First-principles data

| Compound | Space group | System | Functional | Remark | Calculated direct band gap [eV] | experimental value |
|---|---|---|---|---|---|---|
| ZnS | P63mc | started as P63mc (form 1) | GGA-PBE | - | 2.223 | ZnS (sphalerite, F-43m): band gap = 3.6 eV |
| tetragonal HfO2 | - | - | GGA-PBE | - | 4.923 | HfO2 (phase not stated): smallest direct gap = 5.9 eV |
| CaSiO3 | R-3c | lattice parameters set to CaCO3 values | r²SCAN | - | 4.902 | - |
| ordered Cd0.5Zn0.5S | P-4m2 | P = 1 GPa | GW (G0W0 from PBE) | - | 2.441 | - |
| Sr2GaNbO6 | P4/mmm | +2.4% shear deformation between [100] and [001] | HSE06@PBE | - | 3.441 | unstrained Sr2GaNbO6 (I4/m): band gap = 3.8 eV (powder, diffuse reflectance) |
| rock-salt SrS | - | P = 2 GPa | GW (G0W0 from PBE) | - | 4.472 | SrS (NaCl structure, Fm-3m) at ambient pressure: smallest direct gap = 4.83 eV (2 K, at X) |
| β-NaN3 | - | +1% uniaxial deformation along [0001] | HSE06@PBE | - | 5.712 | - |
| ordered Cd0.5Zn0.5Se | P3m1 | - | HSE06@PBE | - | 1.638 | Cd0.5Zn0.5Se (alloy, F-43m): band gap = 2.1 eV (experimental value quoted from Adachi's 2009 compilation) |
| cubic HgF2 | - | - | GLLB-SC | - | 3.121 | - |
| hexagonal InN | - | - | r2SCAN+rVV10 | doubtful: the gap is so narrow that the bands may be crossed or inverted | 0.058 | band gap = 0.69 eV (wurtzite, 298 K) |
| ordered Ga0.5Al0.5N | P3m1 | - | GGA-PBEsol | - | 2.729 | - |
| zinc-blende AlAs | F-43m | -0.8% uniaxial deformation along [001] | revPBE | - | 1.722 | unstrained AlAs (zincblende, F-43m): smallest direct gap = 3.14 eV (300 K, transmission) |
| ScAgSe2 | P-3m1 | -0.75% (0001) biaxial strain | B3LYP | - | 2.186 | - |
| HfSSe | - | sheet | LDA | - | 0.631 | - |
| Mg2SiO4 | Fd-3m | at 7.5 GPa | HSE06@PBE | - | 7.385 | Mg2SiO4 (forsterite, Pnma) at ambient pressure: band gap = 7.8 eV |
| w-BN | - | P = 5 GPa | r²SCAN | - | 9.019 | BN (hexagonal (layered), P63/mmc): smallest direct gap = 6.42 eV (film, 300 K, photocurrent excitation spectroscopy) |
| NaSb2NbO6 | P4mm | P = 4 GPa | HSE06@PBE | - | 2.262 | - |
| SrCdAsI | Pmm2 | - | revPBE | - | 1.404 | - |
| alpha-Si3N4 | P31c | -0.5% uniaxial strain along [0001] | HSE06@PBE | - | 6.129 | unstrained Si3N4 (P31c): optical gap = 5.6 eV (powder, diffuse reflectance edge) |
| 2H-SiC | - | wurtzite starting geometry | GFN1-xTB (tight binding) | - | 4.218 | SiC (3C, F-43m): smallest direct gap = 5.8 eV (X5v-X1c critical point transition, assigned with band calculation, reflectivity) |
| α-cristobalite-like CO2 | P4_12_12 | - | GGA-PBEsol | - | 6.653 | - |
| beta-cristobalite SiO2 | I-42d | - | GGA-PBEsol | - | 5.779 | SiO2 (P42/mnm): optical gap = 8.75 eV (single crystal, 290 K, optical absorption threshold) |
| As2Se3 | P2_1/c | two-dimensional structure, 1L | HSE06 | - | 2.470 | bulk As2Se3 (phase not stated): smallest direct gap = 2.2 eV (single crystal, optical absorption and photoconduction) |
| B2 CsCl | - | P = 3 GPa | HSE06 | - | 6.409 | CsCl (Pm-3m) at ambient pressure: band gap = 8.3 eV |
| rock-salt NaCl | Fm-3m | - | HSE06+D3(BJ) | - | 6.562 | band gap = 8.5 eV (rock-salt, approximate) |
| Be2C | Fm-3m | at 15 GPa | GW (G0W0 from PBE) | - | 5.466 | - |
| cubic BaF2 | Fm-3m | at 4 GPa | HSE06@PBE | - | 9.367 | BaF2 (Fm-3m) at ambient pressure: smallest direct gap = 11.0 eV (far-UV reflectance) |
| zinc-blende BP | - | -2.4% uniaxial deformation along [111] | LDA | - | 3.173 | BP (F-43m): smallest direct gap = 4.25 eV (film, photo- and electroreflectance) |
| ordered In0.5Ga1.5O3 | Cm | - | GGA-PBEsol | - | 1.259 | In0.5Ga1.5O3 (alloy, monoclinic beta-Ga2O3 type (dominant), C2/m): band gap = 4.55 eV (film) |
| cubic diamond (C) | - | P = 8 GPa | PBE0@PBE | - | 7.691 | C (diamond, Fd-3m) at ambient pressure: smallest direct gap = 7.3 eV (Γ25'v to Γ15c) |
| Na2O | Fm-3m | - | GW (G0W0 from PBE) | - | 3.764 | - |
| cubic perovskite KCdF3 | - | - | GGA-PBE | - | 4.473 | - |